Computed values

We ran DFT (r2SCAN) on MnCo5 [P-62m] (remark: In frozen waves, with the same functional and other k-points, the mode nearest to the one at 35i cm⁻¹ lies at 36, so that frequency is doubtful) and found that its bulk modulus is 195 GPa. When V₂AlO₄ [I4₁/amd] is calculated with r2SCAN+U (remark: In frozen waves, with the same functional and other k-points, the mode nearest to the one at 254i cm⁻¹ lies at 235i, so that frequency is doubtful; In frozen waves, with the same functional and other k-points, the mode nearest to the one at 187i cm⁻¹ lies at 158i, so that frequency is doubtful), the bulk modulus is 215 GPa. When Lu₂Sr₃O₆ [I4/mmm] is calculated with DFT (r2SCAN), the bulk modulus is 102 GPa. We ran DFT (r2SCAN) on delta-molybdenum mononitride [P6₃mc] (remark: In frozen waves, with the same functional and other k-points, the mode nearest to the one at 33i cm⁻¹ lies at 21, so that frequency is doubtful) and found that its bulk modulus is 344 GPa. As measured, it has a bulk modulus of 345 GPa (powder, synchrotron X-ray diffraction in a diamond anvil cell).